PBEsol+DMFT run on cubic Ru-Ni compound RuNi3 in Pm-3m, on the lattice of RuPd3 finished: linear specific heat coefficient γ = 61.48 mJ/(mol K²)
r²SCAN run on tetragonal Zr-Ta-Nb compound ZrTaNb2 in P4/mmm finished: ΔE_hull = 79 meV atom⁻¹, energy of cohesion = 6.55 eV/atom, density of states at the Fermi energy = 1.55 per eV per atom, bare Sommerfeld coefficient = 14.60 mJ/(mol K²), crystallographic density D_x = 9.88 g/cc, ΔE_f with SOC = 0.074 eV/atom
PBEsol+DMFT run on orthorhombic cobalt silicide CoSi in Pnma finished: linear specific heat coefficient γ = 4.628 mJ/(mol K²); vs observed: CoSi (P213): Sommerfeld coefficient = 1.3 mJ/(mol K²)
r²SCAN run on tetragonal Mg-Sn compound MgSn4 in I4/mmm finished: ΔE_hull = 131 meV atom⁻¹, energy of cohesion = 2.90 eV/atom, density of states at the Fermi energy = 0.22 per eV per atom, bare Sommerfeld coefficient = 2.55 mJ/(mol K²), crystallographic density D_x = 5.66 g/cc, ΔE_f with SOC = 0.052 eV/atom
r²SCAN run on rhombohedral BaTi4(PO4)6 in R-3 finished: vib. entropy (50 K) = 38 J/(mol K), vib. entropy (100 K) = 136 J/(mol K), vib. entropy (200 K) = 360 J/(mol K), vib. entropy (298 K) = 560 J/(mol K), vib. entropy (600 K) = 1026 J/(mol K), vib. entropy (1000 K) = 1432 J/(mol K)
r²SCAN run on orthorhombic palladium silver phosphide Pd5AgP2 in Immm finished: ΔE_hull = 46 meV atom⁻¹, energy of cohesion = 4.17 eV/atom, density of states at the Fermi energy = 0.39 per eV per atom, bare Sommerfeld coefficient = 7.36 mJ/(mol K²), crystallographic density D_x = 9.29 g/cc
PBEsol+DMFT run on tetragonal Sc-Rh-Ga compound Sc3RhGa2 in P4/mmm finished: linear specific heat coefficient γ = 6.054 mJ/(mol K²)
PBEsol+DMFT run on tetragonal Nb-Al compound NbAl in P4/nmm finished: linear specific heat coefficient γ = 4.518 mJ/(mol K²)
PBEsol+DMFT run on hexagonal vanadium iron antimonide VFeSb in P63/mmc finished: linear specific heat coefficient γ = 16.992 mJ/(mol K²)
r²SCAN run on monoclinic Y-Cu-Ga compound Y3Cu4Ga2 in C2/m finished: ΔE_hull = 27 meV atom⁻¹, energy of cohesion = 4.18 eV/atom, density of states at the Fermi energy = 0.66 per eV per atom, bare Sommerfeld coefficient = 13.95 mJ/(mol K²), crystallographic density D_x = 6.50 g/cc
r²SCAN run on orthorhombic cerium rhodium silicide Ce2Rh3Si5 in Ibam finished: ΔE_hull = 0.0 meV atom⁻¹, energy of cohesion = 5.77 eV/atom, density of states at the Fermi energy = 0.63 per eV per atom, bare Sommerfeld coefficient = 14.9 mJ/(mol K²), crystallographic density D_x = 7.16 g/cc; vs observed: Sommerfeld coefficient = 47 mJ/(mol K²) (below about 12 K, from the heat capacity, on a polycrystal)
r²SCAN+rVV10 run on tetragonal Zr-Sn-Bi compound ZrSnBi in P4/nmm finished: ΔE_hull = 0.0 meV atom⁻¹, energy of cohesion = 4.45 eV/atom, density of states at the Fermi energy = 0.39 per eV per atom, bare Sommerfeld coefficient = 2.76 mJ/(mol K²), crystallographic density D_x = 9.37 g/cc, ΔE_f with SOC = -0.446 eV/atom
r²SCAN+rVV10 run on β-WCl6 finished: vib. entropy (50 K) = 41.3 J/(mol K), vib. entropy (100 K) = 96.6 J/(mol K), vib. entropy (200 K) = 183.4 J/(mol K), vib. entropy (298 K) = 244.3 J/(mol K), vib. entropy (600 K) = 360.5 J/(mol K), vib. entropy (1000 K) = 448.7 J/(mol K); vs observed: WCl6 (R-3): standard entropy = 57 cal/(mol K) (298 K)
r²SCAN+rVV10 run on LaYAs2 in R-3m finished: ΔE_hull = 12 meV atom⁻¹, energy of cohesion = 5.49 eV/atom, density of states at the Fermi energy = 0.06 per eV per atom, bare Sommerfeld coefficient = 0.56 mJ/(mol K²), crystallographic density D_x = 5.83 g/cc
r²SCAN run on monoclinic calcium magnesium scandium sulfide Ca2MgScS4 in P2/m finished: ΔE_hull = 59 meV atom⁻¹, energy of cohesion = 4.84 eV/atom, density of states at the Fermi energy = 0.29 per eV per atom, bare Sommerfeld coefficient = 5.44 mJ/(mol K²), crystallographic density D_x = 2.87 g/cc
r²SCAN run on monoclinic Ca-Cu-Al compound Ca2Cu3Al2 in C2/m finished: ΔE_hull = 74 meV atom⁻¹, energy of cohesion = 3.50 eV/atom, density of states at the Fermi energy = 0.44 per eV per atom, bare Sommerfeld coefficient = 7.28 mJ/(mol K²), crystallographic density D_x = 3.93 g/cc
r²SCAN run on monoclinic CsCm2F8 in C2/m finished: ΔE_hull = 0.0 meV atom⁻¹, energy of cohesion = 5.13 eV/atom, density of states at the Fermi energy = 0.61 per eV per atom, bare Sommerfeld coefficient = 1.73 ×10⁻⁴ k_B/K per atom, crystallographic density D_x = 7.29 g/cc, total magnetic moment = 13 μB per formula unit
PBEsol+DMFT run on rhombohedral Hf-Mn-Co compound Hf2MnCo3 in R-3m, -1.5% biaxial strain in the (0001) plane, other dimensions held finished: linear specific heat coefficient γ = 44.616 mJ/(mol K²)
r²SCAN run on tetragonal strontium scandium platinum arsenide Sr2ScPt3As4 in P-4m2 finished: ΔE_hull = 104 meV atom⁻¹, energy of cohesion = 4.65 eV/atom, density of states at the Fermi energy = 0.29 per eV per atom, bare Sommerfeld coefficient = 6.7 mJ/(mol K²), crystallographic density D_x = 8.83 g/cc, ΔE_f with SOC = -1.023 eV/atom
r²SCAN run on rhombohedral Sr6Cr9O2S22 in R-3 finished: C_V,m at 50 K = 230 J/(mol K), C_V,m at 100 K = 511 J/(mol K), C_V,m at 200 K = 780 J/(mol K), C_V,m at 298 K = 874 J/(mol K), C_V,m at 600 K = 944 J/(mol K), C_V,m at 1000 K = 963 J/(mol K)
r²SCAN run on Sr2Pd2Sn in C2/c finished: ΔE_hull = 26 meV atom⁻¹, energy of cohesion = 3.77 eV/atom, density of states at the Fermi energy = 0.64 per eV per atom, bare Sommerfeld coefficient = 7.55 mJ/(mol K²), crystallographic density D_x = 6.59 g/cc, ΔE_f with SOC = -0.758 eV/atom
r²SCAN run on normal spinel Mg2SnO4 finished: vib. entropy (50 K) = 4.2 J/(mol K), vib. entropy (100 K) = 20.3 J/(mol K), vib. entropy (200 K) = 67.2 J/(mol K), vib. entropy (298 K) = 112.7 J/(mol K), vib. entropy (600 K) = 216.3 J/(mol K), vib. entropy (1000 K) = 301.0 J/(mol K)
r²SCAN run on HoFe6Sn6 in Immm finished: ΔE_hull = 64 meV atom⁻¹, density of states at the Fermi energy = 0.38 per eV per atom, bare Sommerfeld coefficient = 11.6 mJ/(mol K²), crystallographic density D_x = 8.89 g/cc, total magnetic moment without the 4f contribution = 0.00 μB per formula unit
r²SCAN+rVV10 run on BiCuO2 in P21/m finished: C_V,m at 50 K = 24.8 J/(mol K), C_V,m at 100 K = 47.6 J/(mol K), C_V,m at 200 K = 72.0 J/(mol K), C_V,m at 298 K = 83.6 J/(mol K), C_V,m at 600 K = 94.8 J/(mol K), C_V,m at 1000 K = 98.0 J/(mol K)
r²SCAN run on TaV2Fe3 in P4/mmm finished: ΔE_hull = 94 meV atom⁻¹, energy of cohesion = 5.26 eV/atom, density of states at the Fermi energy = 0.68 per eV per atom, bare Sommerfeld coefficient = 9.66 mJ/(mol K²), crystallographic density D_x = 9.44 g/cc, ΔE_f with SOC = -0.044 eV/atom
PBEsol+DMFT run on tetragonal CaCo2SiSb in I4mm, -1.2% biaxial strain in the (001) plane finished: linear specific heat coefficient γ = 9.715 mJ/(mol K²)
PBEsol+DMFT run on monoclinic Zr-Ir-Fe-Co compound Zr4Ir4Fe3Co in P2/m finished: linear specific heat coefficient γ = 106.08 mJ/(mol K²)
r²SCAN, harmonic, at constant volume run on cubic magnesium zirconium nitride MgZr3N4 in Pm-3m, element: Mg finished: harmonic heat capacity C_V at 298 K (r2SCAN) = 153.6 J/(mol K)
PET-OMat, harmonic, on a structure that the potential relaxed and DFT didn't run on tetragonal copper zinc oxide Cu3ZnO4 in P-4m2 finished: ω_upper/ω_lower of the lowest phonon gap (MLIP, 1 if none) = 1, zero-point vibrational energy (ZPVE) from a machine-learning interatomic potential = 54.8 meV atom⁻¹, MLIP vibrational entropy S_vib at 298 K = 184.8 J/(mol K)
r²SCAN run on hexagonal hafnium copper arsenide Hf6CuAs2 in P-62m finished: ΔE_hull = 16 meV atom⁻¹, energy of cohesion = 5.96 eV/atom, density of states at the Fermi energy = 0.67 per eV per atom, bare Sommerfeld coefficient = 14.13 mJ/(mol K²), crystallographic density D_x = 12.51 g/cc, ΔE_f with SOC = -0.648 eV/atom
PBEsol+DMFT run on rhombohedral Pd-Co-Ni compound Pd2Co3Ni2 in R3m finished: linear specific heat coefficient γ = 210.98 mJ/(mol K²)
r²SCAN, harmonic, at constant volume run on tetragonal Sc2Ir5SiB2 in P4/mbm, element: Si finished: harmonic heat capacity C_V at 298 K (r2SCAN) = 217 J/(mol K)